Computed values

HSE06 run on Eu2BiSb2 (Immm, orthorhombic) finished: lowest optical phonon at the zone centre (negative if imaginary) = 46.81 cm⁻¹
r2SCAN run on MoRh2Pt (Ama2, orthorhombic) (remark: metallic, and in good metals electrons carry most of the heat) finished: bulk over shear modulus = 2.53, longitudinal sound speed = 5.59 km/s, transverse sound speed = 2.84 km/s, mean sound speed = 3.19 km/s, Debye temperature = 390 K, minimum lattice thermal conductivity = 1.1 W/(m K)
r2SCAN with HSE06 band edges run on tetragonal LaOF, La monovacancy, optimal growth conditions for forming the defect finished: formation energy with Fermi level at valence band top (charge +1) = 3.87 eV, formation energy with Fermi level at valence band top (charge 0) = 5.22 eV, formation energy with Fermi level at valence band top (charge -2) = 8.47 eV, formation energy with Fermi level at valence band top (charge -3) = 10.41 eV
r2SCAN run on La2Cu4GaAl3 (P-4m2) finished: nearest neighbours (Cu–Al) = 2.48 Å, nearest neighbours (Cu–Ga) = 2.51 Å, nearest neighbours (La–Cu) = 3.28 Å
r2SCAN run on alpha-Al2O3 (R-3c, rhombohedral), Cu interstitial defect finished: transition level above valence band (+3/+2) = 0.44 eV, transition level above valence band (+2/+1) = 2.05 eV
PBEsol run on Y2RhPd (P4/mmm, tetragonal) finished: density of states within about 0.4 eV of the Fermi level = 0.568 states/eV per atom
LDA run on SnGe3 (P3m1, trigonal), neutral Sn-on-Ge antisite (site 2 of 6), Sn-rich environment, 32 atoms per supercell finished: formation energy = 0.22 eV
r2SCAN with HSE06 band edges run on MgSn(BO3)2 (R-3), F on O's site, in the growth that favours it most finished: formation energy with Fermi level in mid gap = 0.88 eV
r2SCAN run on Pd6AuBi2 (C2/m, monoclinic) finished: unscreened plasma energy of free electrons = 4.48 eV, least unscreened plasma energy over polarisations = 3.75 eV, plasmonic quality −ε1/ε2 at 633 nm = 0.24, sunlight absorbed by an opaque piece = 38 %, daylight through a 10 nm film = 25 %, width of hyperbolic range = 0.00 eV
r2SCAN run on ZrIrSi (Pnma, orthorhombic) finished: bulk modulus = 216 GPa
rev-vdW-DF2 run on AgAu2TeSe3I (Cm) (remark: doubtful: it relaxed to a cell whose proportions differ from the given one's by over 8%; without LO-TO splitting) finished: highest zone-center phonon = 203 cm⁻¹
r2SCAN run on HfNb3Zn8 (P3m1, trigonal) finished: mean Bader charge (Hf) = 1.27 e, mean Bader charge (Nb) = 0.63 e, mean Bader charge (Zn) = -0.39 e
r2SCAN+rVV10 run on LiC5H3O2N4·2H2O (P1, triclinic) finished: bulk over shear modulus = 2.61, longitudinal sound speed = 5.02 km/s, transverse sound speed = 2.53 km/s, mean sound speed = 2.83 km/s, Debye temperature = 407 K, minimum lattice thermal conductivity = 1.3 W/(m K)
HSE06 run on AgCuZnSnSe4 (I-4, tetragonal), Cu-site Mg finished: transition level above valence band (+1/0) = 0.79 eV, transition level below conduction band (+1/0) = 0.00 eV
r2SCAN+rVV10 shifted to the HSE06 gap run on Cs3K2AgCl6 (C2/m, monoclinic) finished: onset of direct absorption at 1 per μm = 5.87 eV, calculated onset above band gap = 1.09 eV, onset of direct absorption at 10 per μm = 6.56 eV, direct absorption at 589 nm = 0.00 per μm, efficiency of an ideal solar cell 0.5 μm thick by direct absorption = 0.0 %
r2SCAN+U shifted to the HSE06 gap run on NaLi2Fe(CO3)(PO4) (P21, monoclinic) finished: onset of direct absorption at 1 per μm = 5.80 eV, calculated onset above band gap = 1.58 eV, onset of direct absorption at 10 per μm = 6.85 eV, direct absorption at 589 nm = 0.00 per μm, efficiency of an ideal solar cell 0.5 μm thick by direct absorption = 0.0 %
r2SCAN run on LiSr4CuNi2N4 (Fmmm, orthorhombic) finished: calculated band gap = 0.00 eV
r2SCAN+D3 run on KSb (P21/c, monoclinic) finished: lattice constant a = 7.135 Å, lattice constant b = 6.921 Å, lattice constant c = 13.325 Å, cell angle β = 115.06 degrees; vs observed: a = 7.156, b = 6.917, c = 13.355 Å (diffraction, on the paper's own axes)
r2SCAN+rVV10 run on MoTeS (R3m, rhombohedral) finished: electrons per atom (filled shells, Mo 4d) = 5.3, band centre from the valence band top (filled shells, Mo 4d) = -3.12 eV, electrons per atom (filled shells, Te 5s) = 1.8, band centre from the valence band top (filled shells, Te 5s) = -11.80 eV, electrons per atom (filled shells, Te 5p) = 4.0, band centre from the valence band top (filled shells, Te 5p) = -3.72 eV
HSE06 run on Ba2FeWO6 (R-3m) finished: sizes of the largest moments within atomic spheres (Fe) = 3.48 μB; vs observed: Ba2FeWO6 (I4/m): ordered moment = 3.49 μB (for Fe, 10 K, neutron powder diffraction)
r2SCAN run on TaFe4Al (F-43m, cubic) finished: plasma frequency = 3.26 eV, rms Fermi velocity = 3.15 ×10⁵ m/s, resistivity times mean free path = 15.9 ×10⁻¹⁶ Ω m², spin polarisation of current = 7 %
r2SCAN+rVV10 run on SrAgBi2 (P4/nmm, tetragonal) finished: states at the Fermi level = 0.54 per eV per atom
HSE06 run on HfZrO4 (P21, monoclinic) finished: volume = 11.2 Å³ per atom
HSE06 run on zinc-blende SiGe (F-43m), B on Ge's site next to a vacancy of Ge, an ordered alloy (remark: B_Ge–v_Ge(-1) can rearrange into a lower defect; B_Ge–v_Ge(-2) can rearrange into a lower defect) finished: transition level above valence band (-1/-2) = 0.67 eV, transition level below conduction band (-1/-2) = 0.42 eV
HSE06 run on BaLa2O4 (Pnma) finished: calculated band gap = 4.54 eV
r2SCAN+rVV10 run on Ba3Pd2Bi3 (Cmcm, orthorhombic) finished: field gradient Vzz (Pd) = 3.83 ×10²¹ V/m², field gradient's asymmetry (Pd) = 0.73, quadrupole coupling size (Pd) = 61.1 MHz, highest NQR line (Pd) = 16.9 MHz
r2SCAN run on amorphous Co80Hf7B13 (remark: a learned potential made the glass) finished: harmonic heat capacity (100 K) = 0.205 J/(g K), harmonic heat capacity (150 K) = 0.279 J/(g K), harmonic heat capacity (200 K) = 0.320 J/(g K), harmonic heat capacity (250 K) = 0.346 J/(g K), harmonic heat capacity (300 K) = 0.362 J/(g K), harmonic heat capacity (400 K) = 0.380 J/(g K)
r2SCAN+rVV10 run on C10H18Cu3N4O16P4 (P-1, triclinic) finished: formation energy = -0.84 eV per atom
HSE06 run on LiBiPd2O4 (P4/nmm) finished: calculated band gap = 1.67 eV
r2SCAN run on Ca2Cu15Al2 (R-3m, rhombohedral) finished: mean Bader basin volume (Ca) = 13.0 Å³, mean Bader basin volume (Cu) = 14.4 Å³, mean Bader basin volume (Al) = 10.7 Å³
r2SCAN+rVV10 run on C8H10FeN4O6S2 (P-1) finished: electron density of states mass = 4.0 m_e, effective density of conduction states at 300 K = 2e+20 per cm³, distance to the next conduction band of its spin = 0.23 eV, distance to the conduction bottom of the other spin = 0.46 eV, hole density of states mass = 17 m_e, effective density of valence states at 300 K = 1.7e+21 per cm³
r2SCAN+rVV10 run on C14H20CoN8O8 (P-1, triclinic) finished: nearest neighbours (Co–O) = 2.06 Å